According to r2SCAN shifted to the HSE06 gap, Cu2ZrTe2Se (C2/m, No. 12) has a calculated absorption onset relative to the band gap of 0.21 eV, a direct absorption onset at α = 10 μm⁻¹ of 1.65 eV, a direct contribution to the absorption coefficient at 589 nm of 20 per μm and an ideal PCE at 0.5 μm absorber thickness (direct transitions only) of 19.9 %. At the r2SCAN meta-GGA level, Ba2Pd4GaSn3 (P-4m2, No. 115) shows a Ba-5d N(E_F) per eV per Ba atom of 0.67, a Pd-4d N(E_F) per eV per Pd atom of 0.29, a Ga-4s N(E_F) per eV per Ga atom of 0.058, a Ga-4p N(E_F) per eV per Ga atom of 0.85, a Sn-5s N(E_F) per eV per Sn atom of 0.056 and a Sn-5p N(E_F) per eV per Sn atom of 0.80. According to the Wannier-Mott model (on r2SCAN's masses and permittivity), SrZnOTe (R3m, No. 160) (remark: by the Wannier-Mott model) has a calculated excitonic binding energy entering the optical bandgap of 0.06 eV. According to r2SCAN meta-GGA, YWN3 (C2/c, No. 15) (at a temperature of 300 K) has a median free path ℓ of the phonons that carry heat of 45 nm, a v_median of heat-carrying phonons of 2.6 km s⁻¹ and a median relaxation time of heat-carrying phonons of 15 ps. According to r2SCAN+rVV10 with HSE06 band edges, a missing selenium atom in Sb2SeS2 (Pnma, No. 62) (remark: further charges may be stable; By its imaginary polar vibration the perfect crystal would distort at 0 K, and these numbers are for the undistorted form) has a ZPL energy for electron capture by the +2 charge state of 0.41 eV, a structural relaxation energy after a defect of charge +2 captures an electron of 0.47 eV, a mean energy of the phonons coupled to electron capture by a center of charge +2 of 12 meV, a lower-bound Huang-Rhys factor for capture of an electron by the defect with charge +2 of 38.9 and a classical activation energy for non-radiative electron capture by a centre of charge +2 of 0.00 eV. At the DD-RSH-CAM level, a nitrogen-on-oxygen antisite defect in ZnAlON (Pmc21, No. 26) shows a (0/−) defect level above the top of the valence band of 1.58 eV and a (0/−) defect level below the bottom of the conduction band of 2.88 eV. According to DFT (PBEsol), Pb3SnSeTe3 (P4/mmm) has a lowest optical phonon frequency at Γ (imaginary shown as negative) of -27.42 cm⁻¹. At the r2SCAN meta-GGA level, the (100) surface of Y3Ru (Pnma, No. 62) (terminated by 2 Y, with Ru beneath) shows an isotropic surface stress f (tensile positive) of 1.2 N/m. According to r2SCAN meta-GGA, Ti4NbMn (C2/m, No. 12) has a Ti-3d N(E_F) per eV per Ti atom of 0.75, a Nb-4d N(E_F) per eV per Nb atom of 0.70 and a Mn-3d N(E_F) per eV per Mn atom of 0.32. At the r2SCAN+U level, liebenbergite (Ni2SiO4) (at a temperature of 600 K) shows a median free path ℓ of the phonons that carry heat of 26 nm, a v_median of heat-carrying phonons of 3.9 km s⁻¹ and a median relaxation time of heat-carrying phonons of 5.5 ps. According to DFT-LDA, c-BN (strained +1.2% in shear between [110] and [001]) has a calculated minimum direct band gap of 8.561 eV. Measurements on BN (hexagonal (layered), P63/mmc) find a smallest direct gap of 6.42 eV (film, 300 K, photocurrent excitation spectroscopy). According to DFT (PBEsol), ZrCo5 (F-43m) has an elastic stiffness constant C44 of 88.16 GPa, a maximum site-projected spin moment of 1.658 μ_B, an E_MAE (easy axis > 0) of 0.000 meV per atom, a MAE density (easy axis if positive) of 0.000 MJ/m³, an element-resolved orbital moment for the most magnetic element of 0.073 μ_B and a Voigt-Reuss-Hill Poisson ratio ν_VRH of 0.328. At the DD-r2SCANH with spin-orbit coupling level, Ga5Al3SiO14 (Cm, No. 8) shows a minimum direct energy gap less the fundamental gap with the dielectric-dependent hybrid DD-r²SCANH of 0.05 eV. According to r2SCAN meta-GGA, GdWB4 (Pbam, No. 55) has a Gd-projected spin moment magnitude from a calculation with spin-orbit coupling of 6.93 μ_B and a total spin moment (SOC included) of 6.97 μB per formula unit. At the r2SCAN meta-GGA level, Sc2SeTe (P63/mmc) shows a cell volume per atom of 23.1 Å3/atom. At the r2SCAN meta-GGA level, Li4PbGeO6 (C2, No. 5) shows a cell volume per atom of 9.7 Å3/atom. At the the study of adsorption in HSE06 (starting from r2SCAN's structures) level, the (0001) surface of Sc2InN (P63/mmc, No. 194) shows a ΔE_ads(CO) at the HSE06 level of -2.75 eV. According to r2SCAN meta-GGA, Ca2YW2O8(AsO4) (I41/a, No. 88) has an E_above_hull of 0.0 meV per atom, a cohesive energy (E_coh) of 6.19 eV per atom, a volumetric mass density of 5.94 g/cm3 and a SOC-corrected formation energy of -2.788 eV per atom. Experiment gives it a density of 5.95 g/cm³ (paraniite-(Y), single crystal, calculated from X-ray cell). At the r2SCAN meta-GGA level, SrPd2Ag2Al (Cmmm, No. 65) shows an imaginary part of the interband dielectric function at 0.5 eV of 57, an imaginary part of the interband dielectric function at 0.75 eV of 24, an imaginary part of the interband dielectric function at 1 eV of 18, an imaginary part of the interband dielectric function at 1.25 eV of 16, an imaginary part of the interband dielectric function at 1.5 eV of 12 and an imaginary part of the interband dielectric function at 2 eV of 15. According to r2SCAN+rVV10, SrPu4S8 (C2/m, No. 12) has a heat of formation of -1.95 eV per atom. At the r2SCAN+rVV10 level, cubic GaP(110) on tetragonal WO3(001), fit 2 shows a W_sep of 0.579 J/m2, a shortest interatomic distance across the interface of 1.61 Å and an interfacial dipole shift of -1.47 eV. According to r2SCAN meta-GGA, Ho3S4 (I-43d, No. 220) has a cell volume per atom of 20.1 Å3/atom. According to r2SCAN+rVV10, orthorhombic V3B4(001) on rhombohedral KBrO3(11-20) (remark: this method failed a lab check: work of separation) has a W_sep of 5.16 J/m2. According to r2SCAN with HSE06 band edges, Al on Ca's site in CaAl2O(BO3)2 (R-3c) has an unpaired electron number in the q = +1 state of 0.00, an unpaired electron number in the q = 0 state of 1 and an unpaired electron number in the q = -1 state of 0.00.